{"compound": "CaNiSi2O6", "space_group": "C2/c", "method": "HSE06 hybrid DFT", "computed least direct gap [eV]": 6.04}
{"compound": "PbSnTeO6", "space_group": "No. 163", "method": "HSE06 hybrid DFT", "computed least direct gap [eV]": 3.64, "computed band gap with spin-orbit coupling [eV]": 3.12, "computed least direct gap with spin-orbit coupling [eV]": 3.52}
{"compound": "AgScSnTe3 (silver scandium tin telluride)", "space_group": "No. 11", "method": "HSE06 hybrid DFT", "computed least direct gap [eV]": 1.28, "computed band gap with spin-orbit coupling [eV]": 0.83, "computed least direct gap with spin-orbit coupling [eV]": 1.15}
{"compound": "FrYS2", "space_group": "P63/mmc", "method": "r2SCAN+rVV10", "computed least direct gap [eV]": 3.02, "computed band gap with spin-orbit coupling [eV]": 2.39, "computed least direct gap with spin-orbit coupling [eV]": 2.97}
{"compound": "KNi4(PO4)3", "space_group": "No. 58", "method": "HSE06 hybrid DFT", "computed least direct gap [eV]": 4.77}
{"compound": "BaLaCuS3 (barium lanthanum copper sulfide)", "space_group": "No. 63", "method": "r2SCAN+rVV10", "computed least direct gap [eV]": 1.73}
{"compound": "Mg2TiO4 (magnesium orthotitanate)", "space_group": "No. 5", "method": "HSE06 hybrid DFT", "computed least direct gap [eV]": 5.08, "computed band gap with spin-orbit coupling [eV]": 5.07}
{"compound": "InGeF7", "space_group": "P21", "method": "HSE06 hybrid DFT", "computed least direct gap [eV]": 5.75, "computed band gap with spin-orbit coupling [eV]": 5.75}
{"compound": "rutile GeO2", "space_group": "P42/mnm", "method": "r2SCAN0", "computed least direct gap [eV]": 5.43, "measured": "band gap = 4.68 eV (rutile, 10 K, optical absorption)"}
{"compound": "CaYbSe2 (calcium ytterbium selenide)", "space_group": "No. 166", "method": "HSE06 hybrid DFT", "computed least direct gap [eV]": 1.71, "computed band gap with spin-orbit coupling [eV]": 1.01, "density [g/cm³]": 5.84, "energy above competing phases [meV/atom]": 0}
{"compound": "Tl2NiPdCl6 (thallium nickel palladium chloride)", "space_group": "No. 225", "method": "HSE06 hybrid DFT", "computed least direct gap [eV]": 1.95}
{"compound": "GaMoO4", "space_group": "I41md", "method": "r2SCANh", "computed least direct gap [eV]": 2.20, "computed band gap with spin-orbit coupling [eV]": 2.01, "density [g/cm³]": 6.05, "energy above competing phases [meV/atom]": 39}